Calculated properties

1. AlIn2N3 (P3m1), pressure: 5 GPa: HSE calculated lowest direct band-gap energy E_dir 1.511 eV
2. Ca2SrBaO2Te2 (P3m1): B3PW91 calculated lowest direct band-gap energy E_dir 3.152 eV
3. Al2GaPAs2 (Imm2): LDA calculated lowest direct band-gap energy E_dir 1.616 eV
4. GaInCuKTe4 (I-4): HISS+SOC (remark: doubtful: it relaxed to a cell whose proportions differ from the given one's by over 8%) calculated lowest direct band-gap energy E_dir 1.143 eV, mh* (harmonic average over directions) 0.335 m0
5. hexagonal diamond Si (P6_3/mmc): GGA-PBEsol calculated lowest direct band-gap energy E_dir 0.962 eV [measured: Si (Fd-3m): smallest direct gap 3.29 eV (single crystal, 300 K, low-field Schottky-barrier electroreflectance)]
6. Zr2CaTeO8 (Cmmm): HISS calculated lowest direct band-gap energy E_dir 5.571 eV
7. ZnCaSeTe (R3m): PBEsol0 calculated lowest direct band-gap energy E_dir 1.690 eV
8. tetragonal scheelite VBiO4, uniaxially strained by -1% along [001]: HSE calculated lowest direct band-gap energy E_dir 3.478 eV, mh* (harmonic average over directions) 1.075 m0, energy difference ΔE with respect to the unstrained lattice 0.521 meV per atom, tension-positive uniaxial stress -1.300 GPa
9. Sr4BaN2Te2 (C2/m): r²SCAN+D3(BJ) calculated lowest direct band-gap energy E_dir 1.066 eV
10. ilmenite-type SnZnO3, ε_biax = -1.5% in the (0001) plane: LDA calculated lowest direct band-gap energy E_dir 1.673 eV [measured: unstrained SnZnO3 (R-3): optical gap 3.7 eV (at an unstated temperature, by optical absorption)]
11. CdI2-type NiO2, [11-20]–[0001] shear strain: +3%: HSE06+D3 calculated lowest direct band-gap energy E_dir 2.819 eV, energy difference ΔE with respect to the unstrained lattice 0.149 meV per atom, shear stress τ 0.164 GPa
12. wurtzite ZnTe, ε_biax = +1.2% in the (10-10) plane: mBJ calculated lowest direct band-gap energy E_dir 2.340 eV [measured: ZnTe (P63mc): band gap 2.3 eV (nanostructure, micro-photoluminescence of single nanowires at room temperature)]
13. CuRbGe2 (P4_2/mmc): LC-ωPBE calculated lowest direct band-gap energy E_dir 5.013 eV
14. ordered GaSe0.5S0.5 (P3m1), uniaxially strained by +0.5% along [1-100]: r²SCANh calculated lowest direct band-gap energy E_dir 2.295 eV
15. HfSiO4 (Cmmm), ε_biax = -2.4% in the (010) plane: r²SCAN calculated lowest direct band-gap energy E_dir 2.545 eV
16. Cd5S3Te2 (I-4m2), -2.25% uniaxial strain along [001], other dimensions held: rev-vdW-DF2 calculated lowest direct band-gap energy E_dir 0.397 eV